r2SCAN+rVV10 run on NaCl-type lanthanum antimonide finished: B_0 = 57 GPa [measured: bulk modulus = 71.5 GPa (powder, high-pressure X-ray diffraction)]
r2SCAN+rVV10 run on Ba2W2N5 (space group C2/m) finished: B_0 = 109 GPa
r2SCAN+rVV10 with HSE06 band edges run on Li2Se3Sn (space group Cc, #9) finished: depth of the n-type pinning level below E_C = -0.04 eV
DFT-HSE06 run on AsCdInS (space group R3m, #160), As-site vacancy (remark: further charges may be stable) finished: (3+/+) transition level above the valence band = 0.10 eV, (3+/+) transition level below the conduction band = 0.82 eV, (+/0) donor level above the valence band = 0.83 eV, (+/0) donor level below the conduction band = 0.09 eV, (0/−) acceptor level above the valence band = 0.87 eV, (0/−) acceptor level below the conduction band = 0.05 eV
r2SCAN with HSE06 band edges run on lanthanum rhodate (space group Pnma, #62), Mg at the La position, at the allowed chemical potentials that minimize its formation energy finished: formation energy at the VBM for charge state 0 = 1.96 eV, formation energy at the VBM for charge state -1 = 2.02 eV
DFT-PBEsol run on strontium titanate (space group R3m, #160) finished: cell volume per atom = 11.8 Å3/atom [measured: SrTiO3 (Pm-3m): volume = 11.91 Å³/atom (diffraction)]
DFT-HSE06 run on Rb2K3WO6 (space group C2/m) finished: largest unsigned sphere-projected magnetic moment among oxygen sites = 0.25 μB
DFT-HSE06 run on AgAu6Bi (space group P4/mmm, #123) finished: theoretical band gap = 0.00 eV
DFT-r2SCAN run on B12CaSc (space group P4/mmm, #123) finished: bandwidth of hyperbolic dispersion = 0.46 eV, ⟨ε_2^inter⟩ (800–2500 nm) = 3.7
r2SCAN+U run on BiMn2O6P (space group Pnma, #62) finished: bulk/shear modulus ratio = 2.51, longitudinal wave speed c_L = 5.05 km s⁻¹, transverse sound velocity = 2.58 km s⁻¹, average sound speed v_avg = 2.89 km s⁻¹, θ_Debye = 363 K, minimum lattice thermal conductivity κ_min = 1.0 W/m·K
r2SCAN+U run on La2CuFeO6 (space group P21/c) (remark: without LO-TO splitting) finished: highest optical phonon frequency at Γ = 609 1/cm
rVV10 run on lithium aluminum selenide (space group P-4m2, #115) finished: lowest Γ-point phonon frequency excluding acoustic modes (imaginary reported as negative) = 119.8 1/cm
r2SCAN+rVV10 shifted to the HSE06 gap run on C14H12FeN2O6 (space group C2/c, #15) finished: theoretical absorption onset energy minus bandgap = 0.00 eV, E_onset (direct absorption, α = 10/μm) = 2.56 eV, optical absorption coefficient for vertical transitions at a wavelength of 589 nm = 0.00 per μm, photovoltaic efficiency limit of a 0.5 μm film from direct optical transitions = 9.7 %
rev-vdW-DF2 run on RhRuSi2Sr2 (space group P-4m2, #115), neutral B interstitial, 24-atom simulation cell finished: density of states N(E) averaged over approximately E_F ± 0.4 eV = 0.451 states/eV per atom
r2SCAN+rVV10 run on AuZn(110)/t-HfO2(100) junction finished: minimum distance across the interface d_min = 2.01 angstrom, interface dipole potential = 1.42 eV
r2SCAN + spin-orbit coupling run on Ga2SnTe (space group I-42d) finished: split-off energy Δ_so = 0.63 eV, SOC-induced valence-band spin splitting = 1 meV, k-linear spin-splitting coefficient of the valence band = 0.15 eV Å, spin splitting of the conduction band = 0.00 meV, k-linear conduction-band spin-splitting coefficient = 0.21 eV Å
DFT-r2SCAN run on Ba3Ag2Au4 (space group C2/m) finished: B_0 = 47 GPa
DFT-r2SCAN run on AlFe9Lu6Mo2 (space group P-3m1, #164) finished: total magnetic moment per atom = 0.00 μ_B/atom
r2SCAN+rVV10 run on PdSb3V3 (space group C2/m, #12) finished: total magnetic moment per atom = 0.15 μ_B/atom
r2SCAN+U run on CaO4V2 (space group P1, #1) finished: E_hull = 85 meV/atom, volumetric mass density = 4.04 g cm⁻³
r2SCAN+rVV10 run on PdTeY2 (space group R3m, #160) finished: 5p orbital population per Te atom (occupied states) = 4.6, occupied Te 5p band center relative to the Fermi level = -3.67 eV
DFT-r2SCAN run on AsGaTi4 (space group P4/mcc, #124) finished: absorption cross section per particle volume (C_abs/V) for a small sphere immersed in water, 400 to 700 nm = 17 μm²/μm³, absorption cross section per particle volume (C_abs/V) for a small sphere immersed in water, 700 to 1350 nm = 4.9 μm²/μm³
DFT-r2SCAN run on CRu6Zr2 (space group Fm-3m, #225) finished: L* value = 75, CIELAB a* (+ red, − green) = 3, colour coordinate b* = -3, CIELAB chroma = 4
DFT-HSE06 run on Ti3O3N2 (space group Cm) finished: clamped-ion dielectric permittivity ε(∞) = 6.68, real part of the refractive index = 2.58, birefringence δ = 0.148, normal-incidence reflectance below the band gap = 0.195, electronic part of the polarisability (α_el) = 14.3 Å³ per formula unit
r2SCAN+rVV10 run on Hf2ZrS6 (space group C2/m) finished: 44 component of the elastic stiffness tensor in Voigt notation = 33.6 GPa, 55 component of the elastic stiffness tensor in Voigt notation = 38.9 GPa, 66 component of the elastic stiffness tensor in Voigt notation = 29.0 GPa, 15 component of the elastic stiffness tensor in Voigt notation = 22.6 GPa, 25 component of the elastic stiffness tensor in Voigt notation = 9.6 GPa, 35 component of the elastic stiffness tensor in Voigt notation = 33.0 GPa
DFT-r2SCAN run on O5TiZn3 (space group Pmma, #51) finished: volumetric mass density = 5.43 g cm⁻³, E_hull (compound itself excluded from the hull) = 36 meV/atom, cohesive energy = 4.76 eV/atom
r2SCAN+rVV10 run on C12H16ClN3O2S (space group P-1) finished: E_hull = 173 meV/atom, cohesive energy = 4.66 eV/atom, volumetric mass density = 1.53 g cm⁻³
DFT-HSE06 run on ZnO2 (space group Pa-3), +3% uniaxial strain along [111] finished: cell length a = 4.918 angstrom, volumetric mass density = 5.442 g cm⁻³, avg. NN distance r_NN = 1.679 angstrom, shortest Zn nearest-neighbour distance = 2.110 angstrom, longest center-to-vertex distance in the Zn coordination polyhedron = 2.130 angstrom, average lateral strain = -0.859 % [measured: unstrained ZnO2 (Pa-3): density = 5.5 g/cm³ (298 K); unstrained ZnO2 (cubic, Pa-3): a = 4.871 Å (X-ray diffraction)]
DFT-r2SCAN run on NaNdTiO4 (space group P4/nmm) finished: zz component of the Na electric-field-gradient tensor in its principal axis system = -0.41 ×10²¹ V/m², (V_xx − V_yy)/V_zz at the Na site = 0.00, Na quadrupolar coupling constant C_Q (absolute value) = 1.03 MHz, highest Na NQR frequency = 0.516 MHz, zz component of the Ti electric-field-gradient tensor in its principal axis system = 2.41 ×10²¹ V/m², (V_xx − V_yy)/V_zz at the Ti site = 0.00
HSE06+BSE run on Br2FY (space group P6_3/mmc, #194) finished: binding energy E_b of the lowest-energy direct exciton = 0.819 eV, first bright exciton energy E_X = 4.296 eV, index of refraction at 589 nm (excitons included) = 2.012
r2SCAN with HSE06 band edges run on CdBeS2 (space group I-42d), Cl on S's site, in the growth that favours it most (remark: further charges may be stable) finished: formation energy at the VBM for charge state +1 = -1.32 eV, formation energy at the VBM for charge state -1 = 4.91 eV
DFT-r2SCAN run on AcAsO (space group Cmcm) finished: cell volume per atom = 22.2 Å3/atom